Computed values

We ran DFT (LDA) on NaNO₂ (space group Imm2) (+1% biaxial strain in (010), no Poisson relaxation) and found that its mean electron effective mass is 2.52 m_e.
We ran DFT (r2SCAN) on W9O25Cl4 (space group Pc) and found that its calculated least direct gap is 2.18 eV.
We ran hybrid DFT (HSE06) on Cu₄GeS₄ (space group P2₁/c) and found that its calculated band gap is 1.53 eV.
We ran DFT (r2SCAN) on lead mercury fluoride (Pb₂HgF₆) (space group P6̄2m) and found that its volume is 14.4 Å³/atom.
When hexagonal NbB₂ (+1% axial strain in the [0001] direction) is calculated with WC, the density of states within about 0.2 eV of the Fermi level is 0.342 states/eV per atom, the mean Fermi velocity is 8.253 10⁵ m/s, the energy relative to the unstrained cell is 1.029 meV/atom and the uniaxial stress, positive in tension is 3.669 GPa.
We ran DFT (r2SCAN) on Rb3TlF6 (space group P21/c) (remark: without LO-TO splitting) and found that its highest zone-center phonon frequency is 449 cm-1.
When intermetallic Co₃Ni (space group Pnma) (double counting: fixed, kelvin: 600) is calculated with PBEsol+DMFT at 600 K with a fixed double counting, paramagnetic, the paramagnet's gap by DMFT is 0.0 eV, the mass enhancement by DMFT is 2.2, the electronic heat capacity coefficient γ by DMFT, per formula unit is 60.5 mJ/(mol K²), the paramagnet's largest lasting local moment along one axis by DMFT is 0.8 μB and the largest instantaneous local moment along one axis by DMFT is 1.63 μB.
When yttrium gold germanide (YAuGe) (space group P6₃/mmc) is calculated with DFT-PBE, the calculated band gap is 0.00 eV. Measurements on YAuGe (P63mc) find a band gap of 0 eV (a metal, no gap).